DFT results

crystal & space group & case & functional & volume [Å³ per atom] & expt. \\
\hline
LaPd₂In & #166 & no spin & DFT-r2SCAN & 22.3 & LaPd2In (P63/mmc): volume = 21.84 Å³/atom (293 K, diffraction) \\
Be2C & Fm-3m & -0.8% uniaxial strain along [111] & DFT-PBEsol & 6.6 & unstrained Be2C (Fm-3m): volume = 6.77 Å³/atom (diffraction) \\
TaNbC & P3m1 & - & DFT-PBEsol & 13.7 & - \\
Li3OsO4 & C2/c & - & DFT-r2SCAN & 9.0 & - \\